The atomic electron affinity is 37 kJ/mol for indium and 5.8 kJ/mol for rhenium.